{"formula": "cubic Na₃AsSe₄", "sg": "I4̄3m, No. 217", "xc": "GGA-PBEsol", "V/N [Å3/atom]": 24.2}
{"formula": "tetragonal Ta₄GeB", "sg": "P4/mcc, No. 124", "xc": "r²SCAN", "V/N [Å3/atom]": 15.1}
{"formula": "orthorhombic CsLuCdTe₃", "sg": "Cmcm, No. 63", "xc": "r2SCAN+rVV10", "V/N [Å3/atom]": 36.1, "experiment": "volume 36.40 Å³/atom (293 K, diffraction)"}
{"formula": "tetragonal MoSbBi", "sg": "I4/mmm, No. 139", "case": "external pressure of 1 GPa", "xc": "DFT-LDA", "V/N [Å3/atom]": 24.0}
{"formula": "orthorhombic NiPd₂Te₂", "sg": "Ibam, No. 72", "xc": "r²SCAN", "V/N [Å3/atom]": 18.7}
{"formula": "rhombohedral Ba₂LaTaO₆", "sg": "R3̄, No. 148", "case": "+0.75% strain applied along the [11̄00] axis", "xc": "BEEF-vdW", "V/N [Å3/atom]": 16.6}
{"formula": "orthorhombic SrFe₅P₃", "sg": "Cmcm, No. 63", "xc": "r²SCAN", "V/N [Å3/atom]": 14.5}
{"formula": "trigonal GaAl₂P₃", "sg": "P3m1, No. 156", "xc": "PET-OMAD-S+D3(BJ) (machine-learned potential)", "V/N [Å3/atom]": 19.8}
{"formula": "triclinic BeSi₄O₉", "sg": "P1̄, No. 2", "xc": "HSE", "V/N [Å3/atom]": 13.4}
{"formula": "tetragonal Zr₃Al", "sg": "I4/mmm, No. 139", "xc": "r²SCAN", "V/N [Å3/atom]": 21.2, "experiment": "Zr3Al (Pm-3m): volume 21.18 Å³/atom (diffraction)"}
{"formula": "tetragonal Sc₃C₄", "sg": "P4/mnc, No. 128", "xc": "revTPSS", "V/N [Å3/atom]": 12.0}
{"formula": "triclinic NaCo₂As₃O₁₀", "sg": "P1̄, No. 2", "xc": "r2SCAN+U", "V/N [Å3/atom]": 12.5, "experiment": "volume 12.44 Å³/atom (298 K, diffraction)"}